Computed values

LiHoW2O8 (lithium holmium tungsten oxide) (#13) | r2SCAN | density: 7.66 g/cm³ | energy above competing phases: -19 meV/atom
BCRu6Sc2 (#225) | r2SCAN | interband ε2 (0.5 eV): 67 | interband ε2 (0.75 eV): 29 | interband ε2 (1 eV): 19 | interband ε2 (1.25 eV): 13 | interband ε2 (1.5 eV): 14 | interband ε2 (2 eV): 14
TlLa(SO4)2 (R-3m) | HSE06 | calculated band gap: 6.77 eV
Rb2UI4F2 (C2/m) | HSE06 | calculated band gap: 3.32 eV
Sr-Mg-In compound SrMgIn6 (#123) | r2SCAN | quadrupole coupling size (Mg): 3.72 MHz | highest NQR line (Mg): 1.12 MHz
Ca2Ti2SnO8 (C2/m) | HSE06 | calculated band gap: 4.68 eV
K3NaPu2O6 (potassium sodium plutonium oxide) (#15), interstitial sodium (Na_i) diffusion, ion charge: 1, path: the easiest that leads in all three directions | r²SCAN on a learned potential's paths | migration barrier in all three directions: 0.87 eV
C20H19ClN2O (#1) | r²SCAN+rVV10 | electron density of states mass: 9.8 m_e | effective density of conduction states at 300 K: 7.7e+20 per cm³ | distance to the next conduction band: 0.95 eV | hole mass: 20 m_e | hole density of states mass: 12 m_e | effective density of valence states at 300 K: 1e+21 per cm³
SrCaGe (Pnma), neutral Ca vacancy, Ca-rich | r2SCAN | unrelaxed formation energy: 3.08 eV
Hf-Cu-Ga compound Hf2CuGa (#38) | r2SCAN | mean Bader basin volume (Hf): 16.3 Å³ | mean Bader basin volume (Cu): 18.2 Å³ | mean Bader basin volume (Ga): 20.0 Å³
CdF13H8K7Mg6 (#115), carriers: holes | HSE06 with spin-orbit coupling where it matters, averaged at 300 K, over all directions | mean hole mass in HSE06: 0.35 mₑ
V-Al compound V4Al5 (#12) | r2SCAN | net moment: 0.00 μB/atom
La2YPt3Ge4 (lanthanum yttrium platinum germanide) (#115) | r2SCAN | energy of formation: -1.03 eV/atom
Y-Ni-Zn compound YNi2Zn4 (#139) | HSE06 | density of states within about 0.2 eV of the Fermi level: 0.373 states/eV per atom
half-Heusler BiMgNi, neutral magnesium vacancy defect (Vac_Mg), Mg-rich | r2SCAN | unrelaxed formation energy: 1.77 eV | change of net moment: 0.0 μB
Nb3AsP6O24 (R3) | r²SCAN shifted to the HSE06 gap | onset of direct absorption at 1 per μm: 3.21 eV | calculated onset above band gap: 0.04 eV | onset of direct absorption at 10 per μm: 3.83 eV | direct absorption at 589 nm: 0.00 per μm | efficiency of an ideal solar cell 0.5 μm thick by direct absorption: 2.6 %
Ba2LaGaS5 (barium lanthanum gallium sulfide) (#2) | r²SCAN+rVV10 (remark: without LO-TO splitting) | top optical phonon: 378 cm-1
Zn2SeS (R3m), interstitial S | r²SCAN with HSE06 band edges | emission width at 300 K (electron capture at charge +1): 0.34 eV
Ta-W-Mn compound Ta4WMn (#123) | r2SCAN | interband ε2 (3 eV): 21 | interband ε2 (5 eV): 15
Bi2CuTiO6 (bismuth copper titanium oxide) (#14) | r²SCAN+U | electrons per atom (filled shells, Bi 6s): 1.8 | band centre from the valence band top (filled shells, Bi 6s): -8.44 eV | electrons per atom (filled shells, Bi 6p): 1.2 | band centre from the valence band top (filled shells, Bi 6p): -4.23 eV | electrons per atom (filled shells, Cu 3d): 9.2 | band centre from the valence band top (filled shells, Cu 3d): -3.79 eV
La3Sc2S7 (lanthanum scandium sulfide) (#12) | r2SCAN | interband ε2 (0.5 eV): 3.9 | interband ε2 (0.75 eV): 5.2 | interband ε2 (1 eV): 4.5 | interband ε2 (1.25 eV): 3.1 | interband ε2 (1.5 eV): 0.91 | interband ε2 (2 eV): 0.35
Na2Mn(SO4)2·2H2O (#14) | HSE06 | sizes of the largest moments within atomic spheres (Mn): 4.28 μB
RhPdCuGe (rhodium palladium copper germanide) (#216) | r2SCAN | unscreened plasma energy of free electrons: 5.82 eV | lowest plasmon: 13.62 eV | plasmonic quality −ε1/ε2 at 633 nm: 0.02 | sunlight absorbed by an opaque piece: 41 % | daylight through a 10 nm film: 32 % | mean interband ε2 from 800 to 2500 nm: 20
Ba-Ca-Mg-Au compound BaCa2MgAu4 (#166) | r2SCAN | volume: 25.5 Å³/atom
Zn2Sn2P3Sb (C2), Si substituting for Sb, 1 in 4 | HSE06 | calculated gap between filled and empty levels: 0.000 eV
TlMnMoF6 (thallium manganese molybdenum fluoride) (#163) | r²SCAN+U shifted to the HSE06 gap | onset of direct absorption at 1 per μm: 4.37 eV | calculated onset above band gap: 0.34 eV | onset of direct absorption at 10 per μm: 6.15 eV | direct absorption at 589 nm: 0.00 per μm | efficiency of an ideal solar cell 0.5 μm thick by direct absorption: 0.0 %
wurtz-kesterite Li2Se4SnZn | B3LYP | volume: 26.1 Å³/atom; vs lab value: volume = 24.45 Å³/atom (296 K, diffraction)
K4O7P2 (#194), (10-10) surface plane, outermost layer 2 K (out of K2P2O), subsurface 2 O, P2O (out of K2P2O) and 4 O, from the bulk band edges | r2SCAN | surface ionization energy: 5.04 eV
RbRa2Fe2F9 (rubidium radium iron fluoride) (#1) | r²SCAN+U | field gradient Vzz (Rb): -0.84 ×10²¹ V/m² | field gradient's asymmetry (Rb): 0.04 | quadrupole coupling size (Rb): 2.72 MHz | highest NQR line (Rb): 1.36 MHz
MgHgSe2 (magnesium mercury selenide) (#115), magnesium vacancy defect (Vac_Mg) | r²SCAN+rVV10 with HSE06 band edges (remark: further charges may be stable) | zero phonon line (electron capture at charge -1): 0.70 eV | relaxation energy (electron capture at charge -1): 0.51 eV | mean phonon energy (electron capture at charge -1): 16 meV | lower bound on the Huang Rhys factor (electron capture at charge -1): 31.1 | classical barrier to nonradiative capture (electron capture at charge -1): 0.02 eV
Pd-Fe-Zn compound Pd3FeZn2 (#123), on the lattice of Pd3FeCu2 | HSE06 (remark: doubtful: the run may have ended in a false, metastable or unconverged electronic or spin state) | lowest optical phonon at the zone centre (negative if imaginary): 84.81 cm⁻¹
Cs2IKO (#123) | r²SCAN+D4 | hole mass (harmonic mean over directions): 1.016 m_e | highest zone-centre vibration of the computed cell: 193.3 cm⁻¹